First-principles data

r2SCAN+D4 predicts that P₂O₂Cl₈ (P1̄) has a theoretical density of 1.99 g/cm^3 and a formation energy with respect to competing phases of 18 meV per atom.
GW (G₀W₀@PBEsol) predicts that zinc-blende CdTe (F-43m) (-1.5% biaxial strain in the (110) plane) has a computed energy gap of 1.30 eV. Measurements on unstrained CdTe (F-43m) find a band gap of 1.44 eV.
PET-OMAD-S (machine-learned potential) predicts that Al₂InN₂Sb (I4̄m2) (remark: without LO-TO splitting) has a maximum zone-center phonon frequency (no LO-TO splitting) of 583 cm^-1.
GW (G₀W₀@LDA) predicts that B3 BeTe (P = 6 GPa) has a computed energy gap of 2.54 eV. When BeTe (zinc blende, F-43m) at ambient pressure is measured, the band gap is 2.8 eV (300 K, indirect, optical reflection).
PET-OMat-S (machine-learned potential) predicts that Zr₃CN₂ (I4/mmm) has a second-order elastic constant C44 of 130.9 GPa, a VRH Poisson's ratio of 0.235, a longitudinal sound speed in the polycrystalline material of 7.871 km/s, a transverse sound velocity vt of the polycrystalline aggregate of 4.633 km/s and a θD^el of 659.6 K.
r2SCAN predicts that LiNiPt₂Sn₂ intermetallic (Cmmm) has a theoretical density of 10.30 g/cm^3, a formation energy with respect to competing phases of 108 meV per atom, a cohesive energy of 4.45 eV atom⁻¹ and an electronic density of states at the Fermi level N(EF) of 0.26 per eV per atom.
r2SCAN predicts that ZrSiO4 (I41/amd) (temperature: 300, grain: 20) has a r2SCAN-BTE phonon thermal conductivity at 300 K, maximised over all directions of 24.00 W m⁻¹ K⁻¹, a smallest principal value of the lattice thermal conductivity tensor at 300 K from the Boltzmann transport equation with r²SCAN of 20.19 W m⁻¹ K⁻¹, a r2SCAN Boltzmann-transport lattice thermal conductivity anisotropy (highest/lowest direction) at 300 K of 1.19, an average lattice thermal conductivity κL at 300 K without isotope scattering (Boltzmann transport equation, r2SCAN) of 21.88 W m⁻¹ K⁻¹, a mean relative phonon linewidth at 300 K (BTE, r2SCAN) of 0.9 % and a relative coherence contribution to the lattice thermal conductivity at 300 K (BTE, r2SCAN) of 2 %.
r2SCAN gives GdPt₂Cd₅ intermetallic (Pmmn) a magnetic moment of 0.00 μ_B/atom.
r2SCAN predicts that Cu₂SrGeSe₄ (Ama2) has a formation energy from the elements of -0.81 eV atom⁻¹.
PBE+D3(BJ) gives a free-standing 2D crystal of In₂SbI (P6₃mc) (thickness 1 layer) a cleaving energy of 0.24 J m⁻².
r2SCAN gives bismuth tin oxide (Bi₂SnO₅) (Cmc2₁) a theoretical density of 8.05 g/cm^3, a formation energy with respect to competing phases of 118 meV per atom and a cohesive energy of 4.16 eV atom⁻¹.
r2SCAN predicts that tetragonal Pt₂Si has an average volume per atom of 15.4 Å3/atom. As measured, Pt2Si (I4/mmm) has a volume of 15.49 Å³/atom (diffraction).
r2SCAN predicts that sodium iron oxide (Na₇Fe₂O₆) (P2₁/m) has an average volume per atom of 13.3 Å3/atom.
PET-OMat-S (machine-learned potential) predicts that thallium cadmium chloride (Tl₂CdCl₄) (I4/mmm) has a lowest ω_opt(Γ) (< 0 if imaginary) of -29.62 cm^-1.
revPBE predicts that tantalum vanadium titanium carbide (Ta₂VTiC₂) (P3m1) has an electronic density of states near the Fermi level (within about 0.2 eV) of 0.662 states/eV per atom.
PBEsol predicts that the (010) surface of orthorhombic PtSi (Pnma) (3.6 Å film) has a mean nearest-neighbour (NN) spacing of 2.433 Å, a slab thickness between the outermost nuclei of 2.660 Å and a shortest nearest-neighbor distance of 2.433 Å.